First-principles data

crystal	space group	functional	remark	formation enthalpy [eV/atom]	experiment
Sn3GeSi2	P-1, no. 2	HSE06	-	0.1	-
hexagonal WC	P-6m2, no. 187	B3LYP	-	-0.1	formation enthalpy = -40.1 kJ/mol (at 298 K, by combustion calorimetry)
Ba2ZnBi2	Cmc21, no. 36	r2SCAN+rVV10	-	-0.9	-
Ti3SnH2	Ama2, no. 40	r2SCAN	-	-0.5	-
Ti2NbAl5	I4/mmm, no. 139	r2SCAN	-	-0.4	-
AuCu	Pmma, no. 51	MACE-MPA-0 (machine-learned potential)	-	0.0	AuCu (phase not stated): formation enthalpy = -4.46 kcal/mol (298.15 K)
Rb2VCl5F	I4mm, no. 107	r2SCAN+U+rVV10	-	-2.0	-
BaSrGa2	C2	PET-MAD-S 1.6 (machine-learned potential)	-	-0.5	-
CrCmS3	Pnma, no. 62	r2SCAN	-	-1.7	-
KPuBr4	C2/m	r2SCAN+rVV10	-	-1.9	-
NOFCl2	P21/c, no. 14	rev-vdW-DF2	-	-0.1	-
Ta2Mo9	C2/m, no. 12	LDA	doubtful: it includes the strain energy of another functional's geometry	-0.1	-
Ca7Si3N2	P2/m, no. 10	r2SCAN	-	-0.7	-
brizziite (NaSbO3)	-	r2SCAN+rVV10	-	-1.8	-
LiSrZrAu	F-43m, no. 216	PET-MAD-S 1.6 (machine-learned potential)	-	-0.1	-
LaPdSi2	Cmcm, no. 63	HSE06	-	-1.0	-
LiFe(SO4)F	P-1, no. 2	r2SCAN+U	-	-2.0	-
Cu3(SeO3)2Br2	C2/m, no. 12	r2SCAN+U+rVV10	-	-0.8	-
Hf5Ru6Ga2	I4/mmm, no. 139	r2SCAN	-	-0.8	-
Hf2Pd6Au	C2/m, no. 12	r2SCAN	-	-0.7	-
Cs2GeF2BrCl3	Fmm2, no. 42	PET-MAD-S 1.6 (machine-learned potential)	-	-2.0	-
Mg2Zn4Ga3	P-1	r2SCAN	-	-0.1	-
La6Al14Sn18Ge2Sb19	P-3m1, no. 164	r2SCAN	-	-0.4	-
calcite-type InBO3	-	r2SCAN	-	-2.3	-
LaZnGa	P63/mmc, no. 194	r2SCAN	-	-0.6	-
Mn3O(PO4)3	P21/m, no. 11	r2SCAN	-	-2.2	-
CaSnO3	R-3c, no. 167	r2SCAN	-	-2.5	-
HfZrC	Pmn21	PBEsol	-	-0.6	-
Sr2Pd4Ga3Si	P-4m2, no. 115	r2SCAN	-	-0.7	-
Ti4CBi2	I4/mmm, no. 139	r2SCAN	-	-0.5	-
Ca6P3F	Cmc21, no. 36	r2SCAN+rVV10	-	-1.6	-
MnHfF6	R-3, no. 148	r2SCAN+U	-	-3.7	-